SrY2O4 (Pnma); r²SCAN; phononic thermal conductivity κ_ph parallel to the crystallographic a axis at 300 K from the BTE at the r2SCAN level: 3.11 W/m·K; κ_lat,b (300 K, BTE, r2SCAN): 7.19 W/m·K; κ_ph ∥ c (300 K, BTE, r2SCAN): 2.93 W/m·K; mean free path above which phonons carry half of the heat at 300 K (Boltzmann transport, r²SCAN): 19.0 nm; isotope-pure κ_ph at T = 300 K, averaged over directions (BTE, r2SCAN): 4.42 W/m·K; 4ph scattering rate Γ_4ph normalised by the total rate for heat-carrying modes at 300 K (BTE with r2SCAN force constants): 10.8 % [experiment: thermal conductivity = 7.6 W/(m K) (polycrystal, 99% dense, 300 K, laser flash with DSC heat capacity), thermal conductivity = 7.6 W/(m K) (polycrystal, 300 K, 98.8% dense, laser flash)]
CuBe2GaS4 (I-42m); r²SCAN; phononic thermal conductivity κ_ph parallel to the crystallographic a axis at 300 K from the BTE at the r2SCAN level: 21.30 W/m·K; κ_lat,b (300 K, BTE, r2SCAN): 21.30 W/m·K; κ_ph ∥ c (300 K, BTE, r2SCAN): 17.57 W/m·K; mean free path above which phonons carry half of the heat at 300 K (Boltzmann transport, r²SCAN): 174.8 nm; isotope-pure κ_ph at T = 300 K, averaged over directions (BTE, r2SCAN): 20.51 W/m·K; 4ph scattering rate Γ_4ph normalised by the total rate for heat-carrying modes at 300 K (BTE with r2SCAN force constants): 10.5 %
Ag2Al2STe3 (C2, No. 5); r²SCAN; phononic thermal conductivity κ_ph parallel to the crystallographic a axis at 300 K from the BTE at the r2SCAN level: 1.18 W/m·K; κ_lat,b (300 K, BTE, r2SCAN): 1.17 W/m·K; κ_ph ∥ c (300 K, BTE, r2SCAN): 1.13 W/m·K; mean free path above which phonons carry half of the heat at 300 K (Boltzmann transport, r²SCAN): 46.3 nm; isotope-pure κ_ph at T = 300 K, averaged over directions (BTE, r2SCAN): 1.12 W/m·K; 4ph scattering rate Γ_4ph normalised by the total rate for heat-carrying modes at 300 K (BTE with r2SCAN force constants): 21.6 %
Zn2AlTaN4 (Pc); r²SCAN; phononic thermal conductivity κ_ph parallel to the crystallographic a axis at 300 K from the BTE at the r2SCAN level: 39.24 W/m·K; κ_lat,b (300 K, BTE, r2SCAN): 40.13 W/m·K; κ_ph ∥ c (300 K, BTE, r2SCAN): 40.01 W/m·K; mean free path above which phonons carry half of the heat at 300 K (Boltzmann transport, r²SCAN): 317.4 nm; isotope-pure κ_ph at T = 300 K, averaged over directions (BTE, r2SCAN): 40.92 W/m·K; 4ph scattering rate Γ_4ph normalised by the total rate for heat-carrying modes at 300 K (BTE with r2SCAN force constants): 5.3 %
CuPt-ordered AlAs2Ga (R3m, No. 160); r²SCAN; phononic thermal conductivity κ_ph parallel to the crystallographic a axis at 300 K from the BTE at the r2SCAN level: 46.22 W/m·K; κ_lat,b (300 K, BTE, r2SCAN): 46.22 W/m·K; κ_ph ∥ c (300 K, BTE, r2SCAN): 39.27 W/m·K; mean free path above which phonons carry half of the heat at 300 K (Boltzmann transport, r²SCAN): 187.0 nm; isotope-pure κ_ph at T = 300 K, averaged over directions (BTE, r2SCAN): 44.78 W/m·K; 4ph scattering rate Γ_4ph normalised by the total rate for heat-carrying modes at 300 K (BTE with r2SCAN force constants): 10.1 % [experiment: Al0.5Ga0.5As (alloy, F-43m): thermal conductivity = 11 W/(m K) (alloy)]
Ba3O5Si (I4/mcm, No. 140); r²SCAN; phononic thermal conductivity κ_ph parallel to the crystallographic a axis at 300 K from the BTE at the r2SCAN level: 1.47 W/m·K; κ_lat,b (300 K, BTE, r2SCAN): 1.47 W/m·K; κ_ph ∥ c (300 K, BTE, r2SCAN): 1.32 W/m·K; mean free path above which phonons carry half of the heat at 300 K (Boltzmann transport, r²SCAN): 2.1 nm; isotope-pure κ_ph at T = 300 K, averaged over directions (BTE, r2SCAN): 1.42 W/m·K; 4ph scattering rate Γ_4ph normalised by the total rate for heat-carrying modes at 300 K (BTE with r2SCAN force constants): 24.4 %
huntite-type B4CeO12Sc3; r²SCAN (remark: without scattering by spins); phononic thermal conductivity κ_ph parallel to the crystallographic a axis at 300 K from the BTE at the r2SCAN level: 2.35 W/m·K; κ_lat,b (300 K, BTE, r2SCAN): 2.35 W/m·K; κ_ph ∥ c (300 K, BTE, r2SCAN): 2.46 W/m·K; isotope-pure κ_ph at T = 300 K, averaged over directions (BTE, r2SCAN): 2.42 W/m·K; r2SCAN-BTE phonon thermal conductivity at 300 K, maximised over all directions: 2.46 W/m·K
As2BiHoO8 (I-4m2, No. 119); r²SCAN; phononic thermal conductivity κ_ph parallel to the crystallographic a axis at 300 K from the BTE at the r2SCAN level: 4.91 W/m·K; κ_lat,b (300 K, BTE, r2SCAN): 4.91 W/m·K; κ_ph ∥ c (300 K, BTE, r2SCAN): 6.58 W/m·K; mean free path above which phonons carry half of the heat at 300 K (Boltzmann transport, r²SCAN): 34.6 nm; isotope-pure κ_ph at T = 300 K, averaged over directions (BTE, r2SCAN): 5.48 W/m·K; 4ph scattering rate Γ_4ph normalised by the total rate for heat-carrying modes at 300 K (BTE with r2SCAN force constants): 6.9 %